{"compound": "Ga2Al3As5", "space_group": "Cm, no. 8", "method": "HSE", "atomic volume [A^3/atom]": 22.9}
{"compound": "BiScO3", "space_group": "C2/m, no. 12", "experiment": "BiScO3 (C2): volume = 13.73 Å³/atom (diffraction)", "method": "r²SCAN", "atomic volume [A^3/atom]": 14.3}
{"compound": "FeInIrS5", "space_group": "C2/m, no. 12", "method": "r²SCAN+rVV10", "atomic volume [A^3/atom]": 19.4}
{"compound": "KRb3Ge2I8", "space_group": "Amm2", "method": "HSE", "atomic volume [A^3/atom]": 45.3}
{"compound": "Ba4SrAu2O8", "space_group": "I4/mmm, no. 139", "method": "r²SCAN", "atomic volume [A^3/atom]": 17.0}
{"compound": "LiO", "space_group": "P42/mnm, no. 136", "experiment": "LiO (P63/mmc): volume = 8.37 Å³/atom (diffraction)", "method": "MS2", "atomic volume [A^3/atom]": 9.6}
{"compound": "Ba2GaNbO6", "space_group": "P4/mmm", "system": "-0.8% uniaxial strain along [100]", "method": "HSE", "atomic volume [A^3/atom]": 13.1}
{"compound": "CaIn2Bi", "space_group": "P4/mmm", "method": "r²SCAN+rVV10", "atomic volume [A^3/atom]": 27.4}
{"compound": "Cs5OCl2F", "space_group": "Cmc21, no. 36", "method": "r²SCAN+rVV10", "atomic volume [A^3/atom]": 34.5}
{"compound": "Mg13InTe7Se7", "space_group": "P1, no. 1", "method": "HSEsol", "atomic volume [A^3/atom]": 29.6}
{"compound": "TaNbFe", "space_group": "Imma, no. 74", "method": "r²SCAN", "atomic volume [A^3/atom]": 15.5}
{"compound": "Hf3ScBi2", "space_group": "P-4m2, no. 115", "method": "GGA-PBEsol", "atomic volume [A^3/atom]": 23.1}
{"compound": "BaCaZn2Sn2", "space_group": "P-3m1, no. 164", "method": "GGA-PBEsol", "atomic volume [A^3/atom]": 26.3}
{"compound": "BaMgAl3", "space_group": "I-4m2, no. 119", "method": "r²SCAN", "atomic volume [A^3/atom]": 25.1}
{"compound": "SrLa3Cr2Ru2O12", "space_group": "P1, no. 1", "method": "r²SCAN", "atomic volume [A^3/atom]": 12.1}
{"compound": "HfTa2TiN2", "space_group": "Pm, no. 6", "method": "GGA-PBEsol", "atomic volume [A^3/atom]": 13.2}
{"compound": "AuTe2Cl", "space_group": "Cmcm, no. 63", "experiment": "volume = 26.16 Å³/atom (diffraction)", "method": "r²SCAN+rVV10", "atomic volume [A^3/atom]": 26.7}
{"compound": "C10H10Cl2HgN6O2", "space_group": "P-1, no. 2", "system": "at a pressure of 6 GPa", "experiment": "C10H10Cl2HgN6O2 (P-1) at ambient pressure: volume = 11.54 Å³/atom (298 K, diffraction)", "method": "HSE06+D3(BJ)", "atomic volume [A^3/atom]": 9.0}
{"compound": "Ca4P2O", "space_group": "I4/mmm, no. 139", "method": "r²SCAN", "atomic volume [A^3/atom]": 21.6}
{"compound": "Ta5VPdAu", "space_group": "Pmm2, no. 25", "system": "superlattice period 3 + 3", "method": "PET-OMat-S (machine-learned potential)", "atomic volume [A^3/atom]": 17.2}
{"compound": "GdTixGa1−xO3 (x = 0.375)", "space_group": "Pnma, no. 62", "system": "random alloy", "method": "r²SCAN+U", "atomic volume [A^3/atom]": 11.5}
{"compound": "ScAgCuIn", "space_group": "F-43m, no. 216", "method": "OFR2", "atomic volume [A^3/atom]": 17.4}
{"compound": "HgMg4S5", "space_group": "I-4, no. 82", "system": "uniaxial [110] strain of +1.5%", "method": "r²SCAN", "atomic volume [A^3/atom]": 23.3}
{"compound": "Mg5Pd2", "space_group": "P63/mmc, no. 194", "experiment": "volume = 18.86 Å³/atom (diffraction)", "method": "r²SCAN", "atomic volume [A^3/atom]": 18.9}
{"compound": "AlTeF", "space_group": "P-1, no. 2", "method": "optPBE-vdW", "atomic volume [A^3/atom]": 23.8}
{"compound": "Nb15In", "space_group": "Pm-3m, no. 221", "method": "r²SCAN", "atomic volume [A^3/atom]": 18.2}
{"compound": "SrAg3", "space_group": "R-3m, no. 166", "method": "MACE-MPA-0 (machine-learned potential)", "atomic volume [A^3/atom]": 25.9}
{"compound": "Zr5TiCo6", "space_group": "C2/m, no. 12", "method": "r²SCAN", "atomic volume [A^3/atom]": 15.8}
{"compound": "Sc2Hf4TaN8", "space_group": "I4/mmm", "method": "r²SCAN", "atomic volume [A^3/atom]": 12.0}
{"compound": "LaCu6Al6", "space_group": "Immm, no. 71", "method": "r²SCAN", "atomic volume [A^3/atom]": 14.8}
{"compound": "Ni2AlB2", "space_group": "Cmmm", "method": "MACE-MPA-0 (machine-learned potential)", "atomic volume [A^3/atom]": 9.3}
{"compound": "FeNb3S6", "space_group": "P6322, no. 182", "experiment": "volume = 17.53 Å³/atom (diffraction)", "method": "r²SCAN", "atomic volume [A^3/atom]": 17.9}